Computed values

monoclinic LaIBr2 (space group P21/m) by DFT-r2SCAN -> electronic permittivity 4.60
triclinic iron(III) vanadate by r²SCAN+U -> density 3.64 g/cm³, energy above competing phases 0 meV/atom; vs experiment: density = 3650 kg/m³
NaLi2H3 (space group C2/m) by DFT-r2SCAN -> net moment 0.00 μB/atom
rhombohedral YRbS2 (space group R-3m), -1% biaxial strain in the (0001) plane by PET-OMat-S (machine-learned potential) -> volume 27.3 Å³/atom; vs experiment: unstrained YRbS2 (R-3m): volume = 26.95 Å³/atom (302 K, diffraction)
triclinic P4N4Br10Cl2 (space group P-1) by r²SCAN+D4 -> net moment 0.00 μB/atom
TmCuTeS (space group P21/c) by DFT-r2SCAN -> energy of formation -1.30 eV/atom
orthorhombic OsCa2H7 (space group Fmm2) by DFT-r2SCAN -> volume 10.4 Å³/atom
monoclinic PtCaSi (space group P21/c) by DFT-r2SCAN -> energy of formation -1.05 eV/atom
orthorhombic BiSrO2Cl (space group Cmcm) by DFT-HSE06 -> computed band gap 4.51 eV; vs experiment: band gap = 3.5 eV (powder)
monoclinic CoSO3·H2O (space group P21/c) by r²SCAN+rVV10 -> net moment 0.00 μB/atom
rhombohedral Ru7Ta4Ti3 (space group R-3m) by DFT-PBE -> net moment 0.00 μB/atom
monoclinic MnMgBrCl3 (space group Cc) by r²SCAN+U+rVV10 -> volume 22.8 Å³/atom
cubic Ga2Au (space group Fm-3m), +3% biaxial strain in the (001) plane by DFT-r2SCAN -> phonon-limited resistivity at 300 K 10.6 μΩ cm; vs experiment: unstrained Ga2Au (Fm-3m): resistivity = 12.9 μΩ cm (293 K, quoted from Jan and Pearson)
soda niter (NaNO3), at 5 GPa by SCAN -> computed band gap 3.58 eV
wurtzite aluminium nitride, +0.5% biaxial strain in the (0001) plane by GW (G0W0@PBE) -> computed smallest direct gap 5.660 eV; vs experiment: unstrained AlN (adamantine, P63mc): band gap = 6.2 eV (300 K)
rhombohedral Ru5V2TiGe2 (space group R-3m) by DFT-r2SCAN -> energy of formation -0.53 eV/atom